crystal & space group & case & theory & remark & result & measured \\
\hline
FePdNi6 & P-6m2 & neutral V_Ni (site 2 of 2), 24-atom cell & HSE & - & maximum atom-resolved spin moment 3.430 μB & - \\
Ca2MgPd4Al3 & P-4m2 & - & r²SCAN & - & computed energy band gap 0.00 eV & - \\
Mn3CoPt12 & P4/mmm & - & r²SCAN & - & magnitude of the Mn spin magnetic moment with spin-orbit coupling 4.05 μB; magnitude of the Co spin magnetic moment with spin-orbit coupling 2.35 μB; magnitude of the Pt spin magnetic moment with spin-orbit coupling 0.20 μB; total spin magnetic moment with spin-orbit coupling 16.62 μB per formula unit & - \\
Ba2Ga3Sn & Pmm2 & - & r²SCAN & - & partial DOS of Ba 5d states at E_F per eV and Ba atom 0.62; partial DOS of Ga 4s states at E_F per eV and Ga atom 0.007; partial DOS of Ga 4p states at E_F per eV and Ga atom 0.32; partial DOS of Sn 5s states at E_F per eV and Sn atom 0.009; partial DOS of Sn 5p states at E_F per eV and Sn atom 0.16 & - \\
PbHfSiO5 & P-1 & - & HSE & - & computed energy band gap 5.00 eV & - \\
La2Pd5Cu5 & Pmmm & - & r²SCAN & - & elastic constant C11 222 GPa; elastic constant C12 84.8 GPa; elastic constant C13 86.5 GPa; elastic constant C22 180 GPa; elastic constant C23 105 GPa; elastic constant C33 180 GPa & - \\
hexagonal gallium telluride & P63/mmc & neutral V_Te, Te-rich & r²SCAN+rVV10 & - & energy of formation with atoms fixed at their unrelaxed positions 3.26 eV; change in net magnetisation 0.0 μB & - \\
AgBiCuF6 & C2/c & - & r²SCAN & - & electron density-of-states effective mass 19 m_e; effective density of states at the conduction band edge at room temperature 2.1e+21 cm⁻³; gap to the next-higher conduction band in the same spin channel 1.86 eV; effective mass of holes 6.7 m_e; effective hole mass for density of states calculations 7.7 m_e; valence band effective density of states N_v at room temperature 5.4e+20 cm⁻³ & - \\
Ga2GeTe & P-4m2 & wavelength: 248 & HSE06 with independent particles, at long wavelengths & - & independent-particle refractive index n(λ → ∞) from the HSE06 band structure 3.39; long-wavelength birefringence in the independent-particle approximation with HSE06 bands 0.009 & - \\
VP2 & C2/m & - & r²SCAN & - & electron occupation of the 3d subshell per vanadium atom 4.1; vanadium 3d band centre (filled states only, Fermi level at zero) -2.32 eV; electron occupation of the 3p subshell per phosphorus atom 3.5; phosphorus 3p band centre (filled states only, Fermi level at zero) -4.04 eV & - \\
P2N6H10S & P21/c & - & r²SCAN+rVV10 & - & b-axis hole mass m_h,b 2.9 m_e; effective hole mass along the crystallographic c axis 4.6 m_e & - \\
titanium trialuminide (TiAl3) & I4/mmm & Al vacancy diffusion, path: the easiest & r²SCAN on a learned potential's paths & - & barrier height for migration 0.92 eV & - \\
BaAgP (0001) (P63/mmc) covered by TlI (010) (Cmcm) & - & - & r²SCAN+rVV10 & - & ideal work of separation 0.67 J m⁻²; minimum interfacial distance 3.13 angstrom; interface dipole potential step ΔV 1.53 eV & - \\
Sn2AsS & R-3m & -2.4% uniaxial strain along [11-20] & HISS & doubtful & strain-induced change in total energy 1.554 meV/atom & - \\
double perovskite BYNO & - & - & r²SCAN shifted to the HSE06 gap & - & E_onset (direct absorption, α = 10/μm) 4.96 eV; α at 589 nm (direct transitions only) 0.00 per μm; theoretical maximum power conversion efficiency of a 0.5 μm thick solar cell from direct absorption 0.0 % & - \\
MgHg2Se3 & Imm2 & - & r²SCAN+rVV10 & - & elastic constant C44 20.8 GPa; elastic constant C55 21.0 GPa; elastic constant C66 7.7 GPa & - \\
V2C & Pbcn & - & RPBE & - & longitudinal sound velocity 8.26 km s⁻¹; v_T 4.52 km s⁻¹; Debye temperature 672 K & VC0.5 (alloy, orthorhombic, Pbcn): Debye temperature 490 K (calorimetric) \\
TaFe3 & Fm-3m & - & r²SCAN & - & partial DOS of Ta 5d states at E_F per eV and Ta atom 0.58; partial DOS of Fe 3d states at E_F per eV and Fe atom 0.41 & - \\
CaInCr2O8 & I-4m2 & - & r²SCAN+U shifted to the HSE06 gap & - & computed absorption edge offset above E_g 0.11 eV; E_onset (direct absorption, α = 10/μm) 2.09 eV; α at 589 nm (direct transitions only) 15 per μm; theoretical maximum power conversion efficiency of a 0.5 μm thick solar cell from direct absorption 20.3 % & - \\
Ti4C2AsSe & P-6m2 & - & GGA-PBEsol & - & density of states N(E) averaged over approximately E_F ± 0.2 eV 0.459 states/eV per atom & - \\
NbO (100) (Pm-3m) covered by ScAl3 (111) (Pm-3m), fit 2 & - & - & r²SCAN+rVV10 & - & ideal work of separation 2.92 J m⁻²; minimum interfacial distance 2.41 angstrom; contact potential difference Φ(film) − Φ(substrate) 0.861 eV & - \\
In2GeSe4 & C2/m & p-type carriers & r²SCAN + spin-orbit coupling & The undoped crystal's own electrons and holes change the coefficient by 10 μV/K or more up to 10¹⁹ per cm³ at 600 K and up to 10²⁰ at 900 K, and the second set's often at heavier doping and lower temperature too. Those values, of which some even have their sign reversed, hang on the gap, and on giving electrons and holes the same relaxation time. r2SCAN usually makes a gap too narrow. HSE06 gives these bands a gap of 0.56 eV & Seebeck coefficient α for a doping density of 1e+18/cm³ at 900 K -25 μV K⁻¹; Seebeck coefficient α for a doping density of 1e+19/cm³ at 900 K 44 μV K⁻¹; Seebeck coefficient α for a doping density of 1e+20/cm³ at 900 K 236 μV K⁻¹; Seebeck coefficient α for a doping density of 1e+21/cm³ at 900 K 107 μV K⁻¹ & - \\
Al0.9375Ga0.0625Sb/In0.625Ga0.375As0.4375Sb0.5625 on GaSb(001) & - & - & HSE06 + spin-orbit coupling & - & band offset CBM(second layer) − CBM(first layer) -1.051 eV; band offset VBM(first layer) − VBM(second layer) -0.225 eV; computed band gap of the first layer 1.423 eV; computed band gap of the second layer 0.147 eV & - \\
Zn4TeSe3 & R3m & V_Se, site 3a at 0 0 0.56, in the growth that favours it most & r²SCAN+rVV10 with HSE06 band edges & further charges may be stable & defect formation energy with E_F halfway between the VBM and CBM 2.29 eV & - \\
Zr4GeSi & I422 & -3% biaxial strain in the (100) plane & r²SCAN & - & min. optical phonon freq. at Γ (imag. as negative) 137.4 1/cm & - \\
lithium niobite (LiNbO2) & P63/mmc & at 600 K & r²SCAN & - & median group velocity v_g of the heat carriers in the direction of maximum thermal conductivity 3.8 km s⁻¹; median lifetime of heat-carrying phonons along the direction of highest thermal conductivity 1.8 ps & - \\
ScHf5Si4 & P4/m & - & r²SCAN & - & net spin moment 0.08 μB/atom & - \\
CoPtGe2 & Pmc21 & - & r²SCAN & - & mean Bader charge on cobalt atoms -0.10 e; mean Bader charge on platinum atoms -0.68 e; mean Bader charge on germanium atoms 0.39 e & - \\
AgCuV2O4 & P-6m2 & - & optB86b-vdW & doubtful: it includes the strain energy of another functional's geometry & heat of formation -1.71 eV/atom & - \\
C11H13FN2O5 & P-1 & - & r²SCAN+rVV10 shifted to the HSE06 gap & - & n(589 nm) at 35° from the b axis 1.54; refractive index at 589 nm for light polarized at 42° to a 1.69; RI at 589 nm (43° from the c axis) 1.84 & - \\
TiRuSi & P-62m & - & GGA-PBEsol & - & volume 14.0 Å3/atom & TiRuSi (Ima2): volume 14.16 Å³/atom (diffraction) \\
Ta2NbCN2 & Ama2 & on the lattice of Ta2VCN2 & PBEsol+DMFT & - & maximum long-time d-shell magnetic moment in the paramagnetic phase 0.000 μB; highest instantaneous on-site magnetic moment of the d electrons 1.597 μB; effective mass enhancement 1.018 & - \\